When S vacancy in CdGaSbS (space group R3m) is calculated with r²SCAN+rVV10 with HSE06 band edges, the E(0/-) - E_VBM is 0.87 eV, the E_CBM - E(0/-) is 0.04 eV, the E(-/2-) - E_VBM is 0.89 eV and the E_CBM - E(-/2-) is 0.02 eV.
When Cr2TeO6 (space group P4_2/mnm) is calculated with HSE06, the calculated minimum direct band gap is 3.49 eV and the calculated band gap including spin-orbit coupling is 3.50 eV.
We ran r²SCAN with spin–orbit coupling on free holes in Sn2P2S6 (space group P2_1/c) and found that its maximum S²σ/τ at 300 K is 13 ×10¹⁰ W/(m K² s), its maximum S²σ/τ at 600 K is 25 ×10¹⁰ W/(m K² s) and its maximum S²σ/τ at 900 K is 28 ×10¹⁰ W/(m K² s).
When RaAsF (space group Cmcm) is calculated with r²SCAN+rVV10, the width of the photon-energy range with hyperbolic dispersion is 1.84 eV and the interband ε2 averaged over 800–2500 nm is 0.68.
Measurements on CdS0.75Se0.25 (alloy, P63mc) find a refractive index of 2.32 (film, transmission). When ordered CdS0.75Se0.25 (space group Cm) is calculated with PBE0, the energy at which optical absorption first reaches 10 per micrometre is 3.665 eV, the reflectance at 589 nm is 16.39 %, the refractive index at 589 nm is 2.361, the absorption index k at 589 nm is 0.001, the refractive index at 193 nm is 2.607 and the absorption index k at 193 nm is 0.897.
We ran r²SCAN on La2Ni3ZnGe4 (space group P-4m2) and found that its modulus of the zinc nuclear quadrupole coupling e²Qq/h is 5.66 MHz and its highest Zn NQR frequency is 1.70 MHz.
When CuNiF5 (space group Immm) is calculated with r²SCAN+U, the energy above the convex hull is 76 meV per atom and the mass density is 4.30 g/cm^3.
When a neutral native O interstitial (O_i) in TiSiO4 (space group P-42_1m) (48-atom cell) is calculated with HSE06, the maximum change in position of a host atom is 0.970 Å.
We ran r²SCAN on CsUBS4 (space group P21/m) and found that its energy above the convex hull is 0.0 meV per atom, its cohesive energy per atom is 4.83 eV atom⁻¹, its mass density is 4.91 g/cm^3 and its spin-orbit-corrected formation energy per atom is -1.374 eV atom⁻¹.
When Fe4Rh5In (space group P4/mmm) is calculated with r²SCAN, the maximum local spin magnetic moment μ_spin within a sphere is 3.45 μB.
We ran r²SCAN with HSE06 band edges on a-HfO2 with a crystalline Ta3Mo metal gate, interfacial oxygen 7 nm⁻² (remark: a learned potential made the glass; doubtful) and found that its EF − Ev at the interface is 4.112 eV.
We ran HSE06 on Mg2YCu2 (space group I4/mmm) (on the lattice of Mg2YPd2) and found that its electronic density of states near the Fermi level (within about 0.2 eV) is 0.461 states/eV per atom.
We ran r²SCAN+U on CaMg14CrO16 (space group Pmmm) and found that its onset of opposite-spin states below the top of the valence band is 4.04 eV and its opposite-spin conduction band edge above the CBM is 0.33 eV.
When the CoCu2Ga2 (110) surface (space group I4/mmm) is calculated with r²SCAN, the surface energy σ is 1.22 J/m^2.
We ran r²SCAN on the MnCr2TeO8 (100) surface (space group Cmmm) (9.5 Å film) (remark: not the ground state) and found that its electron work function is 5.89 eV.
When Ir2SnSi2 (space group I4/mmm) is calculated with r²SCAN, the optical dielectric constant (real part, 633 nm) is -3.9 and the ε2 at 633 nm is 16.